compound	space group	functional	remark	result	experimental value
K<sub>2</sub>WTcO<sub>6</sub>	Fm-3m, cubic	r²SCAN	-	magnetisation 0.00 T	-
Sr<sub>5</sub>Cr<sub>4</sub>O<sub>9</sub>	Immm, orthorhombic	r²SCAN	-	magnetisation 0.00 T; lead of parallel spins over the best other order -312 meV per magnetic atom	-
GdPd<sub>3</sub>	Pm-3m, cubic	r²SCAN	-	magnetisation 0.00 T; size of the spin polarisation at Fermi level 0.0 %; lead of parallel spins over the best other order -1 meV per magnetic atom	saturation moment per atom 1.75 μB (cubic AuCu3 type, 1.8 K, isothermal magnetisation)
GdFeC<sub>2</sub>	Amm2, orthorhombic	r²SCAN	the magnetic order is undecided	magnetisation 0.00 T; size of the spin polarisation at Fermi level 0.0 %; lead of parallel spins over the best other order -41 meV per magnetic atom	-
CoO	P6<sub>3</sub>/mmc, hexagonal	r2SCAN+U	-	magnetisation 0.00 T	-
FeF<sub>4</sub>	Cmce, orthorhombic	r2SCAN+U	-	magnetisation 0.00 T; lead of parallel spins over the best other order -17 meV per magnetic atom	-
Cr<sub>2</sub>SiO<sub>4</sub>	Fddd, orthorhombic	r2SCAN+U	-	magnetisation 0.00 T	-
Zn<sub>4</sub>MnTe<sub>5</sub>	I-4, tetragonal	r2SCAN+rVV10	-	magnetisation 0.00 T; lead of parallel spins over the best other order -5 meV per magnetic atom	-